Computed values

When Sc3HfNi8 in R3m is calculated with DFT (r2SCAN), the plasma frequency is 2.82 eV, the root-mean-square Fermi velocity is 2.19 ×10⁵ m/s, the product of resistivity and mean free path is 16.0 ×10⁻¹⁶ Ω m², the minimum plasma frequency is 2.51 eV, the largest principal value of ω_p is 2.96 eV and the ρ_0λ along the best axis is 14.9 ×10⁻¹⁶ Ω m².
We ran r2SCAN+rVV10 on ordered MgSe0.6S0.4 in No. 12 and found that its ΔE_f is -1.55 eV per atom.
We ran DFT (r2SCAN) on Cd2Zn2PSeSBr in P21 and found that its modulus of elasticity in shear is 19 GPa and its Young's modulus is 50 GPa.
We ran MS0 on Ag2MnSb2Se6 in No. 12 (on the lattice of Ag2Sb2MnS6) and found that its magnetization M is 0.38 μB/atom.
We ran DFT (r2SCAN) on Cu3SbSe4 in No. 215 and found that its average self-force constant of Cu is 69 N/m, its average self-force constant of Sb is 144 N/m and its average self-force constant of Se is 112 N/m.
When ITeU in No. 59 is calculated with r2SCAN+rVV10, the ΔE_f is -1.09 eV per atom.
When Cs2NbRbTe4 in No. 121 is calculated with r2SCAN+rVV10, the calculated smallest direct gap is 1.42 eV and the calculated E_g^SOC is 1.28 eV.
We ran r2SCAN shifted to the HSE06 gap on potassium chlorosulfate (KSO3Cl) in No. 164 and found that its RI at 589 nm (polarization ⊥ c) is 1.53 and its index of refraction for c-polarized light (589 nm) is 1.63.
We ran HSE06, with r2SCAN's spin-orbit correction on 1T-zirconium diselenide and found that its calculated bandgap of the photodiode absorber is 0.83 eV.
When Ag3Ba2Sn4Zn in No. 115 is calculated with DFT (r2SCAN), the imaginary dielectric function ε_2 (interband only) at 0.5 eV is 50, the imaginary dielectric function ε_2 (interband only) at 0.75 eV is 29, the imaginary dielectric function ε_2 (interband only) at 1 eV is 20, the imaginary dielectric function ε_2 (interband only) at 1.25 eV is 15, the imaginary dielectric function ε_2 (interband only) at 1.5 eV is 11 and the imaginary dielectric function ε_2 (interband only) at 2 eV is 9.5.
When NaCrP2S7 in C2 is calculated with r2SCAN shifted to the HSE06 gap, the n(0) is 2.26, the optical permittivity ε_opt is 5.09, the index of refraction at 589 nm is 2.38, the birefringence in the long-wavelength limit is 0.185, the optical anisotropy Δn (589 nm) is 0.240 and the V-number is 12.
When Ca2AlNbO6 in P21/c is calculated with vdW-DF3-opt2 (remark: doubtful), the hole eff. mass (directional harmonic avg.) is 3.525 m_0.
We ran Boltzmann equation in r2SCAN, with La's mass set to 45 on Ga2La2OSc2 in No. 139 (temperature: 300, mass of: La, mass: 45.0) (remark: without scattering by electrons; metallic, and in good metals electrons carry most of the heat; the lattice part leaves out scattering by electrons, so may be too high) and found that its r2SCAN Boltzmann-transport lattice thermal conductivity κ_lat at 300 K, averaged over x, y and z, with the mass of one element artificially changed is 9.57 W m-1 K-1, its lattice thermal conductivity along the most conductive direction at 300 K (BTE, r2SCAN, atomic mass of one element changed) is 12.60 W m-1 K-1, its lattice thermal conductivity along the least conductive direction at 300 K (BTE, r2SCAN, one element's atomic mass modified) is 3.52 W m-1 K-1, its κ_L,max/κ_L,min at 300 K (r²SCAN, BTE, mass of one element modified) is 3.58, its direction-averaged κ_L at 300 K without isotope scattering (r2SCAN phonon BTE, modified atomic mass for one element) is 9.73 W m-1 K-1 and its r2SCAN phonon thermal conductivity in the a direction at 300 K from Boltzmann transport theory with one element's mass artificially altered is 12.60 W m-1 K-1.
We ran DFT (r2SCAN) on NS3Y4 in No. 139 and found that its imaginary dielectric function ε_2 (interband only) at 3 eV is 1.0 and its imaginary dielectric function ε_2 (interband only) at 5 eV is 4.7.
We ran r2SCAN + SOC on C7H4N3OTl in P-1 (remark: The holes are so heavy that they may hop rather than move in bands, which the calculation assumes) and found that its intrinsic Seebeck coefficient along the direction of highest electrical conductivity at 900 K is -250 μV/K, its undoped Seebeck coefficient along the second-best conducting direction at 900 K is -944 μV/K and its intrinsic Seebeck coefficient along the least conductive principal axis at 900 K is -699 μV/K.
We ran DFT (r2SCAN) on CoHf3S6 in No. 148 and found that its saturation magnetic polarisation J_s is 0.11 T and its spin polarization ratio at the Fermi level is -13 %.
We ran DFT (r2SCAN) on Ba2MnNpS6 in C2/m and found that its energy above the hull (EAH) is 41 meV atom⁻¹, its cohesive energy is 4.73 eV per atom, its calculated density is 5.13 g/cm3 and its ΔH_f (incl. SOC) is -1.804 eV per atom.
We ran r2SCAN+rVV10 on C8H3ClO3 in P-1 and found that its conduction-band effective mass is 18.00 m_0.
When Br7K3Si in No. 127 is calculated with DFT (r2SCAN), the conduction-band effective mass is 0.94 m_0.
We ran BEEF-vdW on Hf3TaNb2C6 in C2/m and found that its calculated band gap is 0.00 eV.
When Al4Ir5Zr in No. 123 is calculated with DFT (r2SCAN), the principal EFG component V_zz at the Zr site is -6.70 ×10²¹ V/m², the EFG asymmetry parameter η at the Zr site is 0.00, the absolute value of the nuclear quadrupole coupling constant of zirconium is 28.5 MHz and the highest pure quadrupole resonance frequency of zirconium is 8.55 MHz.
We ran GW (G0W0@HSE06) on Au2Br6LaRb in No. 146 (on the lattice of RbLaIn2Br6) and found that its calculated E_g^dir is 4.098 eV.
When B2Fe5Sc2Zn in No. 127 is calculated with DFT (r2SCAN), the first-neighbor distance r(Fe–B) is 2.14 Å, the first-neighbor distance r(Sc–B) is 2.51 Å and the first-neighbor distance r(Fe–Zn) is 2.58 Å.
We ran BEEF-vdW on hcp ruthenium and found that its mean atomic volume is 13.9 Å3/atom. In the lab, it shows a volume of 13.57 Å³/atom (diffraction).